Calculations on AgAl5Te8 [P-42m] with r2SCAN+rVV10 yield a ΔE_hull of 8 meV per atom, an E_coh of 3.48 eV/atom, a theoretical density of 4.82 g/cm³ and a formation energy per atom including spin-orbit coupling of -0.472 eV/atom.

Calculations on magnesium tin arsenide (MgSn2As2) [R-3m, #166] with r2SCAN+rVV10 yield an elastic constant C11 of 107 GPa, an elastic constant C12 of 40.3 GPa, an elastic constant C13 of 32.6 GPa, an elastic constant C33 of 79.4 GPa, an elastic constant C44 of 37.1 GPa and an elastic constant C14 of -9.7 GPa.

With r²SCAN, we obtain for cesium nickel sulfide (CsNi2S3) [P-3m1, #164] a VB1–VB2 splitting of 0.00 eV.

Calculations on C32H24N2O14Rh2 [P-1, #2] with HSE06 yield a calculated energy gap of 2.1 eV.

Calculations on yttrium scandium silver silicide (YSc2Ag4Si4) [Immm, #71] with r²SCAN (remark: metallic, and in good metals electrons carry most of the heat) yield a K/G of 1.73, a longitudinal sound velocity vL of 5.64 km s⁻¹, a shear-wave speed cs of 3.22 km s⁻¹, a Debye sound velocity vD of 3.58 km s⁻¹, a characteristic Debye temperature Θ of 407 K and a minimum phonon thermal conductivity of 0.98 W/mK.

Calculations on CaMg2PAs [P3m1] with GGA-PBEsol yield a lowest zone-center optical phonon frequency (negative if imaginary) of 134.3 cm^-1, a mean high-frequency relative permittivity of 8.685 and a static refractive index n(0) averaged over directions of 2.947.

Calculations on TiNbCd8 [P4/m] with GGA-PBEsol yield an atomic volume of 20 Å³/atom.

With r²SCAN, we obtain for BaInSn intermetallic [P3m1, #156] an ε′(633 nm) of 2.1 and an imaginary relative permittivity (2nk) at 633 nm of 16.

Calculations on magnesium niobium vanadium oxide (Mg2NbVO6) [R3, #146] with r2SCAN+U and HSE06 yield a maximum TSM electromechanical coupling k² of 1.9 %, a max. e31,f (clamped film) of 1.06 C/m2 and a (e31,f²/ε)_max of 4.8 GPa.

With MS-PBEl, we obtain for Sr3RuO6 [R-3] a net magnetization of 0.2 μB per atom.

Calculations on an As-site vacancy in Ag2VO6As [P-1, #2] with r2SCAN with HSE06 band edges yield a number of unpaired electrons in the -5 charge state of 0.00.

Calculations on MgMn2Rh2P4 [P21/c] with r2SCAN+rVV10 yield a maximum on-site magnetic moment of 2.32 Bohr magnetons, a μ0M of 0.00 T, a modulus of the electron spin polarization P(EF) of 0.00 % and a min(E_non-FM) − EFM of -44 meV per magnetic atom.

With BEEF-vdW, we obtain for Mn3Sn intermetallic [P63/mmc, #194] a bulk modulus K of 71 GPa. Experiment gives it a bulk modulus of 64.5 GPa (hexagonal kagome, antiferromagnetic, single crystal, 300 K, resonant ultrasound spectroscopy).

Calculations on potassium bismuth indium sulfide (K2BiInS4) [P2/m, #10] with r2SCAN+rVV10 yield a centre of gravity of the occupied In 5s states with respect to the top of the valence band of -5.71 eV, a 5p-projected electron count per In site in the occupied bands of 1.5, a 3p-projected electron count per S site in the occupied bands of 4.9 and a centre of gravity of the occupied S 3p states with respect to the top of the valence band of -1.94 eV.

Calculations on quadruple perovskite Mn4Cu3CaO12 with r²SCAN yield a calculated energy gap of 0.3 eV.

Calculations on phosphorus [Pm, #6] with r2SCAN+rVV10 yield a ΔE_hull of 98 meV per atom, an E_coh of 3.45 eV/atom and a theoretical density of 2.08 g/cm³. Measurements on P (white, I-43m) find a cohesive energy of 315 kJ/mol (enthalpy of atomization at 298 K). Measurements on P (yellow, I-43m) find a density of 1800 kg/m³.

With r2SCAN with HSE06 band edges, we obtain for O vacancy in YBO2Se [Cmc21] (site 4a at 0 0.03 0.08) a number of unpaired electrons in the 0 charge state of 0.00 and a number of unpaired electrons in the -1 charge state of 1.

With r²SCAN, we obtain for Sr2FeC2N2 [Ibam, #72] a 3d-projected electron count per Fe site in the occupied bands of 6.9, a centre of gravity of the occupied Fe 3d states with respect to the top of the valence band of -1.72 eV, a 2p-projected electron count per C site in the occupied bands of 2.9, a centre of gravity of the occupied C 2p states with respect to the top of the valence band of -5.22 eV, a 2p-projected electron count per N site in the occupied bands of 4.2 and a centre of gravity of the occupied N 2p states with respect to the top of the valence band of -4.48 eV.

Calculations on NbMo7 intermetallic [P4/mmm, #123] with r²SCAN yield a nearest-neighbour Mo–Mo distance of 2.73 Å and a shortest Nb–Mo distance of 2.75 Å.

With r²SCAN, we obtain for LiLa2HO3 [Immm] a mean Bader charge on lithium atoms of 0.87 e, a mean Bader charge on lanthanum atoms of 2.04 e, a mean Bader charge on oxygen atoms of -1.42 e and a mean Bader charge on hydrogen atoms of -0.68 e.

With HSE06, we obtain for KNbO3 [Amm2] an atomic volume of 13 Å³/atom. When it is measured, the volume is 12.94 Å³/atom (diffraction).

Calculations on Cs2Mo3O12Te [P63, #173] with r2SCAN shifted to the HSE06 gap yield a RI (long-wavelength limit) of 2.11, an optical dielectric constant of 4.45, an optical constant n at 589 nm of 2.19, a birefringence in the long-wavelength limit of 0.003, a birefringence at 589 nm of 0.009 and an Abbe number (νd) of 19. Experiment gives it a size of the birefringence of 0.184 (for light of 546.1 nm).

Calculations on Na2CaPuF8 [I-4m2] with r2SCAN+U yield a valence band edge splitting ΔEv between spin channels of 1.24 eV and an energy of the other spin channel's band edge above the conduction band minimum of 1.00 eV.

With MS0, we obtain for calcium potassium selenide (CaK2Se2) [P-3m1, #164] (+0.8% biaxial strain in the (10-10) plane) an energy relative to the unstrained structure of 0.351 meV per atom and a mean in-plane normal stress in the tension-positive convention of 0.271 GPa.